CsBaTa2S6 (P-6) | HSE06 | computed least direct gap: 0.89 eV
Li₂Mo₂O₅Zn (#8) | r2SCAN+U | computed least direct gap: 2.59 eV
sp-beryllium phosphorus nitride | HSE06 | computed least direct gap: 5.20 eV
KLaS₂ (potassium lanthanum sulfide) (#166) | r²SCAN | computed least direct gap: 3.26 eV
AlLa₂MnO₆ (#14) | r2SCAN+U | computed least direct gap: 0.97 eV
KTaCl₆ (potassium hexachlorotantalate(V)) (#149) | HSE06 | computed least direct gap: 4.21 eV
K₂TeO₃ (potassium tellurite) (#147) | r2SCANh | computed least direct gap: 4.89 eV | density: 3.51 g/cm³ | energy above competing phases: -103 meV/atom
As₂KNa₄Rb (#166) | HSE06 | computed least direct gap: 1.19 eV
SrHBr (strontium hydride bromide) (#129) | HSE06 | computed least direct gap: 4.82 eV
rock-salt thallium bromide (#225) | HSE06 | computed least direct gap: 2.87 eV; vs experiment: TlBr (Pm-3m): smallest direct gap 3.05 eV (optical)
K₂O (potassium oxide) (#189) | HSE06 | computed least direct gap: 3.55 eV
AuPS4 (C2/m) | HSE06 | computed least direct gap: 2.45 eV